Simulation summary

Q: What does r²SCAN give for Li1 Nb2 O4 (Pnnm)?
A: The net magnetic moment μ is 0.03 Bohr magnetons per atom.

Task: estimate the SevenNet-0+D3(BJ) (machine-learned potential) result for Ba2 F6 Mg1 (P-3m1).
Answer: softest optical mode frequency at q = 0 (negative if unstable) -41.91 1/cm

Q: What does HSEsol give for ordered Mg0.75Zn0.25Te (I-42m)?
A: The V/N is 31.9 Å³/atom.

Q: What does HSE06 give for Ag1 In1 Sb1 (I4mm)?
A: The calculated bandgap energy is 0.00 eV.

Task: estimate the r²SCAN result for Ge3 Li1 Sr2 (Fddd).
Answer: mean Bader basin volume V_Bader of Li 3.9 Å3, mean Bader basin volume V_Bader of Sr 21.0 Å3 and mean Bader basin volume V_Bader of Ge 34.6 Å3

Task: estimate the r²SCAN result for the ordered Hf0.5Ti0.5CuSn2 (101) surface (P4mm) (a half-occupied layer of Sn termination above CuSn).
Answer: E_vac − E_F 4.62 eV

Task: estimate the r2SCAN+U+rVV10 result for Br2 Mn4 O7 Si1 Te1 (P2_1/m).
Answer: highest spin moment in any atom-centred sphere 4.24 Bohr magnetons and energy of the lowest competing magnetic order relative to the lowest altermagnetic order -2.3 meV per magnetic atom

Q: What does r²SCAN give for Ba2 Hf1 Ir1 O6 (R-3m)?
A: The N(E_F) is 0.34 per eV per atom.

Task: estimate the r2SCAN+rVV10 result for elpasolite Cs2LiLaCl6 (Fm-3m).
Answer: V/N 29.9 Å³/atom

Task: estimate the r²SCAN result for B2 O4 Sr1 (P2_1/c).
Answer: V/N 10.1 Å³/atom
In the lab, B2 O4 Sr1 (Pbcn) shows a volume of 12.26 Å³/atom (293 K, diffraction).

Q: What does HSE06+SOC give for electrons in AgIn2SbTe2 (I-4m2)?
A: The maximum PF/τ at room temperature is 0.73 ×10¹⁰ W/(m K² s), the maximum PF/τ at 600 K is 4.1 ×10¹⁰ W/(m K² s) and the maximum PF/τ at 900 K is 14 ×10¹⁰ W/(m K² s).

Task: estimate the r2SCAN+rVV10 result for LiGa(110) on Na2Te(111), lattice match 2.
Answer: shortest nearest-neighbor distance across the interface 2.61 Å and interface dipole potential 1.25 eV